Simulation summary

We ran DFT (r2SCAN) on Al₃Sc [#166] and found that its T_c assuming an effective Coulomb repulsion μ* of 0.10 is 0.00 K and its T_c assuming an effective Coulomb repulsion μ* of 0.16 is 0.00 K.

We ran DFT (r2SCAN) on Na2TlInF6 [R3] and found that its calculated minimum direct band gap with spin-orbit coupling is 4.58 eV.

When CrP₂RbS₃Se₄ [#5] is calculated with r2SCAN+rVV10, the barycentre of the filled part of the Se 4p band referenced to the valence band edge E_v is -2.21 eV, the 3p-projected electron count per S site in the occupied bands is 4.5 and the barycentre of the filled part of the S 3p band referenced to the valence band edge E_v is -3.01 eV.

We ran DFT (PBEsol) on BiO₄Te [#9] and found that its net magnetic moment μ is 0.00 μ_B/atom.

When In₂S₂Te [#9] is calculated with r2SCAN+rVV10, the density is 4.80 g/cm3, the ΔE vs. competing phases is 60 meV per atom and the atomisation energy per atom is 3.38 eV per atom.

When ClHHg [#1] is calculated with HSE06+D3(BJ), the calculated band gap is 2.87 eV.

We ran DFT (r2SCAN) on BaO₆SbTa [#163] and found that its average self-force constant of Ba is 78 N/m, its average self-force constant of Ta is 511 N/m, its average self-force constant of Sb is 594 N/m and its average self-force constant of O is 224 N/m.

When Cs3Y2Br9 [R-3c] is calculated with r2SCAN+rVV10, the average frequency weighted by the Cs partial VDOS is 45 cm-1, the average frequency weighted by the Y partial VDOS is 155 cm-1 and the average frequency weighted by the Br partial VDOS is 92 cm-1.

When C₁₀H₈HgI₂N₂S₂ [#15] is calculated with r2SCAN+rVV10, the CBM effective mass is 2.50 m₀.

When Ca3Ga2P4 [C2/c] is calculated with hybrid DFT (HSE06), the V/N is 22.3 Å3/atom.

When MnSe₈Ti [#89] is calculated with DFT-LDA (remark: doubtful: it includes the strain energy of another functional's geometry), the formation energy is -0.38 eV per atom.

We ran DFT (r2SCAN) on BaO₃Pb [#74] and found that its band-gap shift per unit pressure is 5.7 meV/GPa, its calculated slope of E_g versus the natural logarithm of volume is -0.67 eV, its calculated direct-gap volume deformation potential a_V is -0.67 eV and its B is 118 GPa.

We ran anisotropic Eliashberg theory in r2SCAN on Ca₃InRh₅ [#164] (spin-orbit: if heavy) and found that its anisotropic Migdal–Eliashberg critical temperature T_c (r²SCAN, SOC-corrected where applicable) is 0.0 K.

When ML PtSe₂ in contact with Pb(110) is calculated with r2SCAN+rVV10, the unrelaxed W_sep is 0.528 J/m2, the monolayer–substrate separation is 2.82 angstrom and the contact work function is 3.75 eV.

We ran DFT (r2SCAN) on GaLa₃Ni₈ [#160] and found that its 4s-projected electron count per Ga site in the occupied bands is 1.3, its Ga 4s-band center vs. E_F (occupied states) is -6.51 eV, its 4p-projected electron count per Ga site in the occupied bands is 2.2 and its Ga 4p-band center vs. E_F (occupied states) is -3.34 eV.

When HNRa [#107] is calculated with hybrid DFT (HSE06), the calculated band gap is 1.86 eV.

We ran DFT (r2SCAN) on CN₃S₃Sc₈ [#166] and found that its average QTAIM charge of Sc is 1.61 e, its average QTAIM charge of C is -2.18 e, its average QTAIM charge of N is -2.05 e and its average QTAIM charge of S is -1.52 e.

We ran DFT (r2SCAN) on C₂LaMn [#38] and found that its log-log slope of magnetic moment versus volume is 0.83 and its B is 122 GPa.

We ran r2SCAN+U on Mo₃O₁₂Sr₄Ti [#10] and found that its CBM effective mass is 1.10 m₀.

We ran r2SCAN+rVV10 on CuO₂RbTl₂ [#58] and found that its formation energy is -0.84 eV per atom.

We ran r2SCAN0 on α-OSn and found that its calculated lowest direct bandgap is 3.65 eV. Experimentally, OSn (P4/nmm) has a smallest direct gap of 2.5 eV.

We ran hybrid DFT (HSE06) on PtSbY [#62] and found that its calculated band gap with SOC is 0.00 eV. As measured, PtSbY (F-43m) has a band gap of 0.16 eV (high-temperature resistivity).

We ran DFT (r2SCAN) on the (001) surface of Ba2RhO4 [I4/mmm] (ending in O over Ba) and found that its O surface-atom displacement along the outward normal, referenced to the slab center is -0.02 angstrom.

We ran r2SCAN+rVV10 shifted to the HSE06 gap on As₄Li₄Ra₃ [#71] and found that its calculated excess of the optical onset over the energy gap is 0.94 eV, its lowest photon energy with direct absorption coefficient α_dir ≥ 10 μm⁻¹ is 2.72 eV, its optical absorption coefficient for vertical transitions at a wavelength of 589 nm is 7.2 per μm and its η_max of an ideal 0.5 μm thick solar cell (direct transitions only) is 13.7 %.